Calculated properties

When the strontium mercury oxide SrHgO₂ in R-3m is calculated with WC, the calculated band gap is 2.3 eV. When the magnesium gold scandium sulfide MgAuScS₃ in P3m1 is calculated with DFT-HSE06, the calculated band gap is 2.6 eV. We ran DFT-PBE on Mg3In3Ge2 in Pm and found that its calculated band gap is 0.0 eV. We ran DFT-r2SCAN on Sc₃B₂AlN₆ in Cm and found that its calculated band gap is 1.5 eV. When wurtzite boron antimonide is calculated with DFT-HSE06, the calculated band gap is 1.3 eV. We ran mBJ on ordered In₀.₅Al₀.₅Sb in R3m and found that its calculated band gap is 0.8 eV. We ran DFT-HSE06 on Cs₃SeI in Pnma and found that its calculated band gap is 2.1 eV. When the chromium telluride Cr₃Te₄ in R-3m is calculated with r2SCAN+rVV10, the calculated band gap is 0.0 eV. We ran DFT-HSE06 on the sodium mercury phosphide Na₄HgP₂ in R-3m and found that its calculated band gap is 1.6 eV. We ran PBEsol0 on 2H-carborundum (+0.8% biaxial strain in the (0001) plane) and found that its calculated band gap is 4.0 eV. When unstrained SiC (2H, P63mc) is measured, the band gap is 3.2 eV. When the zirconium manganese germanide ZrMn₆Ge₆ in P6/mmm is calculated with DFT-r2SCAN, the calculated band gap is 0.0 eV. When the scandium tungsten carbide ScWC₂ in P6₃/m is calculated with DFT-r2SCAN, the calculated band gap is 0.0 eV. We ran DFT-HSE06 on KInBr2 in Fm-3m and found that its calculated band gap is 3.4 eV. When germanium(II) iodide in P6₃mc is calculated with DFT-HSE06, the calculated band gap is 2.6 eV. As measured, GeI2 (P-3m1) has a band gap of 2.59 eV (optical measurement). We ran DFT-HSE06 on the zinc beryllium nitride ZnBe₂N₂ in P4₂/nmc and found that its calculated band gap is 4.2 eV. When CsRh2Ge2 in I4/mmm is calculated with r2SCAN+rVV10, the calculated band gap is 0.0 eV. When Ga₂Li₂TeSe₃ in C2 is calculated with r2SCAN+rVV10, the calculated band gap is 2.5 eV. When BiSbO₃ in I4₁md is calculated with DFT-PBE, the calculated band gap is 2.8 eV. When the potassium zinc oxide K₂ZnO₂ in Ibam is calculated with DFT-HSE06, the calculated band gap is 3.7 eV. When NO₂I in P2₁/m is calculated with DFT-HSE06, the calculated band gap is 2.9 eV. When Ag2HgSnSe4 in Pmn21 is calculated with DFT-HSE06, the calculated band gap is 0.4 eV. When PdCuAu in P4/mmm is calculated with DFT-r2SCAN, the calculated band gap is 0.0 eV. When the Ti-Pd-Cd compound Ti₆PdCd₂ in I4/mmm (no spin) is calculated with DFT-r2SCAN, the calculated band gap is 0.0 eV. We ran AM05 on AlB₂N₂P in I-4m2 and found that its calculated band gap is 0.8 eV.